Computed values

orthorhombic Cu2F6Ga (space group Pnnm) by r2SCAN+U → theoretical band gap 0.07 eV
hexagonal perovskite BaNiO3 by r2SCAN meta-GGA → theoretical band gap 1.66 eV
ferroelectric LiNbO3 (space group R3c), +1% (11-20) biaxial strain by GW (G0W0 from HSE06) → theoretical band gap 5.65 eV [measured: unstrained LiNbO3 (ferroelectric, congruent, R3c): optical gap 3.94 eV (UV-VIS absorption)]
tetragonal Cs3F6Tl (space group I4/mmm) by GGA-PBEsol → theoretical band gap 3.27 eV
tetragonal Al7FO16Sr6 (space group I-42d) by HSE06 hybrid DFT → theoretical band gap 5.26 eV
trigonal CdSSn (space group P3m1), +2.4% biaxial strain in (0001), no Poisson relaxation by HSE12s → theoretical band gap 0.00 eV
AgZn2BO4 (space group I-42m) by DD-r2SCANH with spin-orbit coupling → theoretical band gap 2.97 eV
hexagonal ordered ZrAgGa0.5Al0.5 (space group P-6m2) by SG4 → theoretical band gap 0.00 eV
tetragonal ordered In0.5Al0.5P (space group P-4m2), 1 GPa by DD-r2SCANH → theoretical band gap 2.33 eV [measured: In0.5Al0.5P (alloy, F-43m): smallest direct gap 2.69 eV (film, 5 K)]
perovskite KO3Ta, structure from r2SCAN relaxation by r2SCAN0 → theoretical band gap 4.64 eV [measured: band gap 3.57 eV (cubic perovskite, electroreflectance)]
tetragonal Ge4Ni3SnY2 (space group P-4m2), same cell size and shape as Y2Ni3AlGe4 by r2SCAN meta-GGA → theoretical band gap 0.00 eV
monoclinic Ba2Ga2MgP4 (space group C2/m) by r2SCAN meta-GGA → theoretical band gap 0.54 eV
rhombohedral MoPd4 (space group R-3m), -1.5% (0001) biaxial strain by HSE06 hybrid DFT → theoretical band gap 0.00 eV
tetragonal AsTa (space group I4_1md), uniaxial strain ∥ [001]: +1% by r2SCAN+SOC → theoretical band gap 0.00 eV
CaxSr1−xV4O9 (x = 0.625) (space group P4/n), statistically disordered mixed crystal by HSE06 hybrid DFT → theoretical band gap 3.98 eV
trigonal Al2InN3 (space group P3m1), uniaxial strain ∥ [0001]: -1.5% by DD-RSH-CAM → theoretical band gap 2.83 eV
MoCrSi4 (space group C2/m) by HSE06 hybrid DFT → theoretical band gap 0.00 eV
half-Heusler PtSnTh by HSE06 hybrid DFT → theoretical band gap 1.06 eV
Ga3AlN4 (space group Cm) by HSE06 hybrid DFT → theoretical band gap 3.73 eV [measured: Ga3AlN4 (alloy, P63mc): band gap 3.95 eV (film, 106 nm, 300 K, spectroscopic ellipsometry)]
hexagonal CoLa6Zn2 (space group P-62m) by r2SCAN meta-GGA → theoretical band gap 0.00 eV
monoclinic AgO8Re2Tl (space group C2/m) by HSE06 hybrid DFT → theoretical band gap 4.25 eV
Sn3O(PO4)3 (space group P21/m) by HSE06 hybrid DFT → theoretical band gap 0.00 eV
CsOs(PO4)2 (space group P-3) by r2SCAN meta-GGA → theoretical band gap 1.07 eV
cubic F6KMoRb2 (space group Fm-3m) by r2SCAN+U → theoretical band gap 3.88 eV
monoclinic AuGaSe2 (space group Cc) by HSE06 hybrid DFT → theoretical band gap 1.68 eV
trigonal CN3VW3 (space group P3m1), (11-20) slab, 7.1-Å-thick slab by HSE06 hybrid DFT → theoretical band gap 0.00 eV
LiScTe2 (space group P-3m1) by HSE06 hybrid DFT → theoretical band gap 1.19 eV
monoclinic ordered Zn0.5Hg0.5O (space group C2/c), -3% (001) biaxial strain by optPBE-vdW → theoretical band gap 0.73 eV
tetragonal SeSnY2 (space group I4_1/amd) by r2SCAN+rVV10 → theoretical band gap 0.00 eV
monoclinic As2BaP (space group C2/m) by HSE06 hybrid DFT → theoretical band gap 0.91 eV
Pd2PtGa8 (space group C2/m) by r2SCAN meta-GGA → theoretical band gap 0.00 eV
Li8Au (space group I4/mmm) by r2SCAN meta-GGA → theoretical band gap 0.00 eV